formula & symmetry & system & method & remark & result & measured \\
\hline
24R-SiC & R3m & Al on Si's site, site 3a at 0 0 0.71, in the growth that favours it most & r2SCAN with HSE06 band edges & further charges may be stable & formation energy with the Fermi level at midgap 0.90 eV & - \\
epsilon-Fe & - & strained +0.75% in shear between [0001] and [1$\bar{1}$00] & HSE06 & - & calculated bandgap 0.0 eV & unstrained Fe (Im-3m): band gap 0 eV (a metal, no gap) \\
Zr$_{3}$RuO & Cmcm & - & r2SCAN & - & interband ε$_{2}$ at 3 eV 14; interband ε$_{2}$ at 5 eV 11 & - \\
K3H2I & P-3m1 & - & r2SCAN+rVV10 shifted to the HSE06 gap & - & direct absorption edge (α = 1 μm⁻¹) 4.64 eV; calculated optical absorption onset relative to E$_{g}$ 0.12 eV; direct absorption edge (α = 10 μm⁻¹) 4.73 eV; absorption coefficient at 589 nm from direct transitions 0.00 per μm; theoretical maximum power conversion efficiency of a 0.5 μm thick solar cell from direct absorption 0.0 % & - \\
Ca$_{4}$Al$_{2}$Si$_{2}$O$_{11}$ & C2 & - & DD-RSH-CAM & - & calculated bandgap 8.4 eV & - \\
CuSe$_{2}$ (0001) surface & P6$_{3}$/mmc & t$_{film}$ = 9.7 Å & HSE06 & - & work function 6.4 eV & - \\
HfNi$_{15}$Si$_{4}$ & P4/mmm & - & r2SCAN & - & mean Bader charge on hafnium atoms 1.57 e; mean Bader charge on nickel atoms -0.22 e; mean Bader charge on silicon atoms 0.43 e & - \\
Li2Mn(AsO4)(CO3) & P21/m & - & r2SCAN+U & - & energy separation to the next valence band of the same spin 0.00 eV & - \\
Cu2O & Cmme & - & r2SCAN+U+rVV10 & - & atomic volume 13 Å³/atom & Cu2O (Pn-3m): volume 12.96 Å³/atom (diffraction) \\
ordered Zr$_{0.75}$Ti$_{0.25}$Si & Pm & - & r2SCAN & - & C$_{44}$ 145 GPa; C$_{55}$ 97.1 GPa; C$_{66}$ 85.9 GPa; C$_{15}$ -4.9 GPa; C$_{25}$ 2.3 GPa; C$_{35}$ -5.1 GPa & - \\
KPt2S3 & R-3m & holes & r2SCAN + SOC & The undoped crystal's own electrons and holes change the coefficient by 10 μV/K or more up to 10¹⁸ per cm³ at 900 K, and the second set's often at heavier doping and lower temperature too. Those values hang on the gap, and on giving electrons and holes the same relaxation time. r2SCAN usually makes a gap too narrow. HSE06 gives these bands a gap of 2.03 eV & Seebeck coefficient at 600 K and a carrier concentration of 1e+18 cm⁻³ 739 μV K⁻¹; Seebeck coefficient at 600 K and a carrier concentration of 1e+19 cm⁻³ 540 μV K⁻¹; Seebeck coefficient at 600 K and a carrier concentration of 1e+20 cm⁻³ 342 μV K⁻¹; Seebeck coefficient at 600 K and a carrier concentration of 1e+21 cm⁻³ 142 μV K⁻¹ & - \\
Hf$_{3}$VSe$_{8}$ & R$\bar{3}$m & - & r2SCAN+rVV10 & - & N(E$_{F}$) with SOC 0.27 per eV per atom & - \\
CsBaI3 & Cmcm & - & optB88-vdW & - & calculated minimum direct band gap 4.036 eV & - \\
CaNi$_{2}$(AsO$_{4}$)$_{2}$ & R$\bar{3}$ & - & r2SCAN+U & - & closest As–O contact distance 1.65 Å; closest Ni–O contact distance 2.05 Å; closest Ca–O contact distance 2.83 Å & - \\
Pd (110)/monolayer PbI$_{2}$ junction & - & - & r2SCAN+rVV10 & the sheet didn't stay whole & ideal work of separation (unrelaxed) 1.375 J m⁻²; height of the monolayer above the substrate surface 2.105 Å; contact work function 4.830 eV; VL shift on addition of the two-dimensional layer -0.122 eV & - \\
C10H11BrO2 & P21 & - & r2SCAN+rVV10 & - & energy above the convex hull 231 meV/atom; E$_{coh}$ 4.74 eV per atom; density 1.79 g/cm³ & - \\
Sc$_{2}$ZnAl$_{2}$ & C2/m & - & r2SCAN & - & formation energy -0.4 eV per atom & - \\
amorphous Hf50Lu50 oxide & - & - & r2SCAN+rVV10 & a learned potential made the glass; this method failed its lab check; its conductivities tend to be low & κ$_{AF}$ at 100 K 0.391 W/(m K); κ$_{AF}$ at 150 K 0.525 W/(m K); κ$_{AF}$ at 200 K 0.625 W/(m K); κ$_{AF}$ at 250 K 0.697 W/(m K); κ$_{AF}$ at 400 K 0.810 W/(m K); κ$_{AF}$ at 500 K 0.844 W/(m K) & - \\
AlAs & F-43m & Ta migration by the interstitial mechanism, zinc-blende, charge +2, unpaired electrons: 3 & HSE06 & If the spin changes on the way, to 1 unpaired electrons, the barrier in r2SCAN could be as low as 2.27 eV; If the spin changes on the way, to 1 unpaired electrons, the barrier in HSE06 could be as low as 2.34 eV & 3D migration energy barrier E$_{m}$ 2.54 eV & - \\
Y$_{2}$NiGe$_{3}$ & P6/mmm & - & r2SCAN & - & formation energy -0.8 eV per atom & - \\
FeAlO$_{4}$ & P2$_{1}$/c & - & PBEsol & not the ground state & softest optical mode frequency at q = 0 (negative if unstable) 134.7 cm⁻¹ & - \\
La$_{6}$IrO$_{12}$ & R$\bar{3}$ & - & r2SCAN & - & B$_{0}$ 130 GPa & - \\
U$_{2}$(C$_{2}$O$_{4}$)F$_{6}$·2H$_{2}$O & C2/c & - & r2SCAN+U & - & constant-volume specific heat (Cv, 298 K) 0.461 J g⁻¹ K⁻¹ & - \\
ordered Sn$_{0.25}$Si$_{0.75}$ & P3m1 & - & GW (G0W0 from r2SCAN) & - & calculated minimum direct band gap 0.752 eV & - \\
Y$_{2}$Sc$_{2}$Si$_{2}$N & I4/mmm & - & r2SCAN & - & unscreened free-electron (Drude) plasma energy 2.20 eV; minimum unscreened ħω_p over polarizations 2.06 eV; lowest plasmon frequency 14.62 eV; fraction of incident sunlight absorbed by an opaque specimen 55 %; visible light transmittance of a 10 nm film 29 %; spectral width of the hyperbolic regime 0.00 eV & - \\
NaYS$_{2}$ (10$\bar{1}$4) [R$\bar{3}$m] grown on GaAs (100) [F$\bar{4}$3m] & - & - & r2SCAN+rVV10 with HSE06 band edges & - & valence band step from GaAs to NaYS$_{2}$ -2.25 eV; conduction band step from GaAs to NaYS$_{2}$ -0.370 eV & - \\
Co3Pd & R-3m & - & r2SCAN & - & largest site-resolved magnetic moment 2.07 μ_B; saturation magnetisation μ_0M_s 1.44 T; abs(P(E$_{F}$)) 57 %; energy of the lowest non-ferromagnetic order relative to the ferromagnetic state 4 meV per magnetic atom & - \\
Sc2TeO6 & P321 & - & r2SCAN shifted to the HSE06 gap & - & direct absorption edge (α = 1 μm⁻¹) 5.39 eV; calculated optical absorption onset relative to E$_{g}$ 0.43 eV; direct absorption edge (α = 10 μm⁻¹) 5.97 eV; absorption coefficient at 589 nm from direct transitions 0.00 per μm; theoretical maximum power conversion efficiency of a 0.5 μm thick solar cell from direct absorption 0.0 % & - \\
BiSbSe$_{3}$S & Cm & - & HSE06 & - & calculated minimum vertical gap between the valence and conduction bands 1.43 eV & - \\
Ta$_{2}$Mn$_{3}$Ru & P6$_{3}$/mmc & - & r2SCAN & - & worst-axis ρ$_{0λ}$ 27.2 ×10⁻¹⁶ Ω m² & - \\
MgBeF$_{4}$ & Cmcm & - & r2SCAN & - & atomic volume 11 Å³/atom & - \\
CaInNpCl$_{6}$ & P$\bar{3}$1c & - & r2SCAN+U & - & absolute value of the nuclear quadrupole coupling constant of indium 2.97 MHz; highest NQR transition frequency for In 0.495 MHz; electric field gradient V$_{zz}$ at Cl -3.41 ×10²¹ V/m²; EFG asymmetry (Cl) 0.48; absolute value of the nuclear quadrupole coupling constant of chlorine 6.73 MHz; highest NQR transition frequency for Cl 3.49 MHz & - \\